Formula	Symmetry	System	Theory	Remark	Result	expt.
intermetallic ScAg₄	#87	-	DFT (LDA)	-	formation enthalpy -0.3 eV atom⁻¹	-
palladium monogermanide	#221	-	DFT-PBEsol	-	formation enthalpy -0.3 eV atom⁻¹	-
Bi₂YbO₄Cl	#123	-	the free ion's multiplets	-	free-ion μ_eff of the f ion at 300 K 4.5 μB	-
tungsten dichloride dioxide	#42	-	r2SCAN+rVV10	-	net magnetization 0.0 μ_B/atom	-
thallium chloride	#225	-	DFT (r2SCAN)	-	atomic volume 33 Å3/atom	TlCl (Pm-3m): volume 29.68 Å³/atom (diffraction)
intermetallic FePd₂Cu	#139	-	DFT-PBE	-	highest magnetic moment on any atom 3.24 μB; magnetic polarization J 0.80 T; modulus of the electron spin polarization P(EF) 45 %; E(lowest non-FM order) − E(FM) 54 meV per magnetic atom	-
tin lead oxide SnPb₃O₈	#71	-	PET-OMAD-S (machine-learned potential)	doubtful: the cell and its end members may not have kept one structure	mixing energy relative to PbO₂ and SnO₂ in the P42/mnm structure 11.01 meV per atom	-
gray arsenic	-	freestanding sheet, 4 layers thick	PBEsol+D3(BJ)	-	energy of cleavage 1.2 J/m^2	-
ordered Cs₀.₅Na₀.₂₅Li₀.₂₅F	#38	-	r2SCAN0	-	formation enthalpy -2.9 eV atom⁻¹	-
K₄ClF₃	#221	-	HSE06@PBE	-	computed electronic band gap 7.5 eV	-
Ge₂SbTe₂I₃	#160	-	the Wannier-Mott model (on r2SCAN's masses and permittivity)	-	exciton Bohr radius (Wannier-Mott model) 24.1 angstrom; Eb (Wannier-Mott) 0.023 eV	-
cesium zirconium selenide Cs₂ZrSe₃	#63	-	r2SCAN+rVV10	-	crystal density 4.47 g/cm^3; energy above the convex hull of competing phases -86 meV per atom; cohesive energy Ec 4.25 eV atom⁻¹	-
intermetallic LiIrIn₂	#225	-	BLYP	-	atomic volume 19 Å3/atom	volume 16.88 Å³/atom (diffraction)
intermetallic CaCr₂Al₂₀	#227	-	DFT (r2SCAN)	the magnetic order is undecided	highest magnetic moment on any atom 1.71 μB; magnetic polarization J 0.10 T; modulus of the electron spin polarization P(EF) 10 %	-
titanium niobium aluminum carbide TiNbAlC	#187	+1.6% biaxial strain parallel to (0001)	DFT (r2SCAN)	-	atomic volume 14 Å3/atom	-
⅔ H + ⅓ I on Si(111) at +2.5% strain	-	-	DFT-PBEsol	-	ΔE_graft -0.264 eV per site	-
CdHgPCl	#12	-	r2SCAN+rVV10	without LO-TO splitting	ω_max(Γ) 363 1/cm	-
NdSrON	#14	-	DFT-PBE	-	crystal density 6.17 g/cm^3; energy above the convex hull of competing phases 72 meV per atom	-
cesium rubidium iodide Cs₂RbI₃	#193	-	HSEsol	-	net magnetization 0.0 μ_B/atom	-
tantalum antimonide TaSb	#191	-	PET-OMAD	-	(∂P/∂T)_V at 300 K (MLIP) 3.17 MPa/K	-
silicon carbide	#156	-1.5% biaxial strain parallel to (0001)	PBEsol on HSE06 bands + spin-orbit coupling	-	300 K electron mobility averaged over x, y and z 758.6 cm² V⁻¹ s⁻¹; mean μe in the strained plane at 300 K 610.7 cm² V⁻¹ s⁻¹; μe,⊥(300 K) along the strain-plane normal 1054 cm² V⁻¹ s⁻¹; p-type carrier mobility at 300 K (orientational average) 117.3 cm² V⁻¹ s⁻¹; mean in-plane hole mobility at 300 K (plane of strain) 175.1 cm² V⁻¹ s⁻¹; hole mobility μh normal to the plane of strain at 300 K 1.666 cm² V⁻¹ s⁻¹	SiC (4H): electron mobility 1000 cm²/(V s) (n-type, approximate); unstrained SiC (phase not stated): hole mobility 40 cm²/(V s) (300 K, drift mobility, highest value obtained)
ordered Mg₀.₅Zn₀.₅O	#160	+0.75% uniaxial strain parallel to [11-20]	rigid-ion Morse (force field)	-	E_strain 0.179 meV per atom; uniaxial stress (+ tensile, − compressive) 0.639 GPa	-
cesium mercury fluoride CsHgF₃	#221	at the lattice parameters of CsCdF₃	DFT (LDA)	-	computed electronic band gap 0.4 eV	-
intermetallic Zr₃Be₅Zn	#187	-	DFT (r2SCAN)	-	bulk modulus K 122 GPa	-